We ran r2SCAN with HSE06 band edges on a sulfur-for-fluorine substitution in strontium zirconium fluoride SrZrF6 [Cmme] (site 8m at 0 0.08 0.15, in the growth that favours it most) (remark: further charges may be stable) and found that its formation energy with Fermi level at valence band top (charge +3) is -7.93 eV, its formation energy with Fermi level at valence band top (charge +2) is -4.17 eV, its formation energy with Fermi level at valence band top (charge +1) is -1.19 eV, its formation energy with Fermi level at valence band top (charge 0) is 2.90 eV and its formation energy with Fermi level at valence band top (charge -1) is 7.20 eV.
We ran DFT-r2SCAN on MgAl5 intermetallic [P1] and found that its elastic constant (C11) is 122 GPa, its elastic constant (C12) is 48.3 GPa, its elastic constant (C13) is 54.5 GPa, its elastic constant (C22) is 113 GPa, its elastic constant (C23) is 62.6 GPa and its elastic constant (C33) is 115 GPa.
We ran DFT-HSE06 on the radium samarium bismuth oxide Ra2SmBiO6 [Fm-3m] (remark: 4f levels left out) and found that its calculated band gap is 3.70 eV.
We ran DFT-r2SCAN on the actinium copper gallium oxide Ac2CuGaO6 [P4/mmm] and found that its hole mass (in the ab plane) is 0.36 m_e.
We ran DFT-r2SCAN on Ca6Si2ON [Fm-3m] and found that its field gradient Vzz (Ca) is -6.92 ×10²¹ V/m², its field gradient's asymmetry (Ca) is 0.00, its quadrupole coupling size (Ca) is 6.83 MHz, its highest NQR line (Ca) is 1.46 MHz, its field gradient Vzz (Si) is 0.00 ×10²¹ V/m² and its field gradient Vzz (O) is 0.00 ×10²¹ V/m².
When the titanium niobium oxide TiNb3O6 [R-3] is calculated with r2SCAN+U, the hole mass (in the ab plane) is 2.2 m_e and the hole mass (along c) is 11 m_e.
We ran DFT-r2SCAN on La2Ag4InGa3 intermetallic [P-4m2] and found that its states at the Fermi level per eV per atom of its element (La 5d) is 1.19, its states at the Fermi level per eV per atom of its element (La 4f) is 0.11, its states at the Fermi level per eV per atom of its element (Ag 4d) is 0.097, its states at the Fermi level per eV per atom of its element (In 5s) is 0.047, its states at the Fermi level per eV per atom of its element (In 5p) is 0.47 and its states at the Fermi level per eV per atom of its element (Ga 4s) is 0.044.
We ran DFT-r2SCAN on NiAs-type IrSn and found that its resistivity rise at 300 K is 0.35 % per K, its resistivity at 77 K is 2.0 μΩ cm, its resistivity of 8nm wire along best of three axes at 300 K is 20 μΩ cm, its current weighted mean free path at 300 K is 12 nm, its Drude lifetime at 300 K is 12 fs and its electronic thermal conductivity by Wiedemann Franz at 300 K is 75 W/(m K).
When scheelite-type BaWO4 [I4_1/a] (gap: own, wavelength: 2000, height: 400) is calculated with r2SCAN, with independent particles, the highest principal refractive index at 2000 nm is 1.96.
When LiCaCoH6 [F-43m] (+1% biaxial strain in the (110) plane) is calculated with HSE06+BSE, the refractive index at 589 nm with excitons is 2.041.
We ran EV93 on B2NAs [I-42d] and found that its calculated band gap is 2.26 eV.
We ran DD-r2SCANH with spin-orbit coupling on Ge3MoTe3O2F16 [C2] and found that its calculated band gap is 3.70 eV.
When MgSnBi2 intermetallic [I-42d] is calculated with r2SCAN+rVV10, the nearest neighbours (Mg–Bi) is 2.87 Å and the nearest neighbours (Sn–Bi) is 2.91 Å.
When MgHfIr4Zn2 intermetallic [P4/mmm] is calculated with DFT-r2SCAN, the shear modulus is 91.8 GPa, the Young's modulus is 240 GPa, the Poisson ratio is 0.31, the density is 15.5 g/cm³, the hydrostatic bulk modulus is 210 GPa and the universal anisotropy index is 0.43.
We ran DFT-r2SCAN on Ba3GaSb2O9 [P-3m1] and found that its resistivity times mean free path along worst axis is 135 ×10⁻¹⁶ Ω m².
When a bromine-on-oxygen antisite defect in WOBr4 [I4] is calculated with r2SCAN+rVV10 with HSE06 band edges, the emission width at 300 K (hole capture at charge 0) is 0.29 eV.
When the interface of Hg0.5625Mg0.4375S with Hg0.3125Zn0.6875Se0.6875Te0.3125 on a (001) InP substrate is calculated with HSE06 with spin–orbit coupling, the electron barrier from the first layer into the second is 0.250 eV, the hole barrier from the first layer into the second is -0.970 eV, the calculated first layer's gap is 1.735 eV and the calculated second layer's gap is 1.015 eV.
When a film of P-4m2 AlInAs2 (100) [zincblende (110)] on I-42d ZnSnAs2 (110) is calculated with r2SCAN+rVV10 with HSE06 band edges (remark: not checked against measurements), the valence offset (film less substrate) is -0.30 eV and the conduction offset (film less substrate) is 0.45 eV.
We ran DFT-r2SCAN on hafnium hopping between interstitial positions in indium phosphide InP (charge state +2) and found that its migration barrier (in all three dimensions) is 1.31 eV.
We ran DFT-HSE06 on BiInO3 [Pnma] and found that its lattice constant a is 6.036 Å, its lattice constant b is 8.105 Å and its lattice constant c is 5.587 Å. Experiment gives it a = 5.955, b = 8.386, c = 5.602 Å (diffraction, on the paper's own axes).
We ran DFT-r2SCAN on the indium rhodium fluoride InRhF6 [R-3] (at 600 K) and found that its frequency below which heat is carried (50%) is 57 cm-1 and its frequency below which heat is carried (90%) is 137 cm-1.
When In3AlN2Sb2 [Amm2] is calculated with DFT-r2SCAN, the density is 5.925 g/cm³, the mean distance to the nearest neighbour is 2.304 Å, the lattice constant a is 9.119 Å, the lattice constant b is 7.773 Å, the lattice constant c is 10.17 Å and the mean distance from the N site to its 4 nearest neighbours is 2.260 Å.
When NiCuAl2 intermetallic [P3m1] is calculated with DFT-HSE06, the density of states within about 0.2 eV of the Fermi level is 0.290 states/eV per atom, the mean Fermi velocity is 8.159 10⁵ m/s, the shear modulus (Hill average) is 43.52 GPa, the Young's modulus (Hill average) is 115.7 GPa, the elastic constant C11 is 161.2 GPa and the elastic constant C12 is 86.86 GPa.
When the (110) face of Mg4Pt7Ga6 intermetallic [Im-3m] is calculated with DFT-r2SCAN, the surface energy is 1.36 J/m².